Computed values

According to r²SCAN, Y3Co3Si7 [Amm2] has a plasma energy of 3.4 eV, a root mean square Fermi speed of 0.41 ×10⁶ m/s, a states of both spins at Fermi level of 0.44 per eV per atom, an electron phonon coupling lambda of 0.81, a transport electron phonon coupling of 0.87 and a phonon energy below which half of the transport coupling lies of 11 meV. According to r²SCAN, Ra3Am2O5Te [Pmmm] has a distance to the next valence band of its spin of 0.00 eV. According to LDA, Cu2ZnI4 [P-42m] has a calculated band gap of 1.43 eV. Measurements on Cu2ZnI4 (I-42m) find a band gap of 3.1 eV (film, optical absorption). At the r2SCAN+U level, Sr2MnMoO6(11-3) [P2_1/c] shows a surface energy of 1.02 J/m2. According to r2SCAN+rVV10, KTlZnCl4 [P21/m] has a calculated least direct gap of 4.84 eV and a calculated band gap with spin-orbit coupling of 4.47 eV. At the r²SCAN level, Sc4PtCu3 [P4/mmm] shows an interband ε2 (0.5 eV) of 74, an interband ε2 (0.75 eV) of 24, an interband ε2 (1 eV) of 12, an interband ε2 (1.25 eV) of 9.3, an interband ε2 (1.5 eV) of 7.6 and an interband ε2 (2 eV) of 6.9. According to r²SCAN, Fe2Rh4InAl [P4/mmm] has a colour CIELAB (L*) of 80, a colour CIELAB (a*) of -1, a colour CIELAB (b*) of -2 and a colour CIELAB (C*) of 2. At the r²SCAN level, ZrRhGa [P6_3/mmc] shows a colour CIELAB (L*) of 77, a colour CIELAB (a*) of 0.00, a colour CIELAB (b*) of 3 and a colour CIELAB (C*) of 3. According to r²SCAN, Mn3Ni5 [Cmmm] has a wavelength (dip in reflectance) of 480 nm and a reflectance (dip in reflectance) of 63 %. At the r²SCAN level, NaGdGeO4 [Pnma] shows an energy above hull of 0.0 meV/atom, a cohesive energy of 5.54 eV/atom and a density of 5.28 g/cm³. According to r²SCAN, BaMg5Pd2 [Immm] has a colour CIELAB (L*) of 89, a colour CIELAB (a*) of -1, a colour CIELAB (b*) of 8 and a colour CIELAB (C*) of 8. At the r²SCAN level, TaNb8 [I4/mmm] shows a field gradient Vzz (Ta) of -1.92 ×10²¹ V/m², a field gradient's asymmetry (Ta) of 0.00, a quadrupole coupling size (Ta) of 147 MHz and a highest NQR line (Ta) of 31.5 MHz. According to r²SCAN, Y3Mg3RhAl2 [P-62m] has an interband ε2 (0.5 eV) of 60, an interband ε2 (0.75 eV) of 37, an interband ε2 (1 eV) of 35, an interband ε2 (1.25 eV) of 26, an interband ε2 (1.5 eV) of 20 and an interband ε2 (2 eV) of 21. According to the study of a defect (r2SCAN, against HSE06's band edges), interstitial H in α-cristobalite SiO2 [P41212] has a defect's formation energy in mid-gap, under the growth that favours it of 2.15 eV. At the HSE06 level, HoBr2Cl [C2/m] (remark: 4f levels left out) shows a calculated least direct gap of 5.12 eV. At the r²SCAN level, V2Mo3(10-10) [R-3m] shows a surface energy of 3.25 J/m2.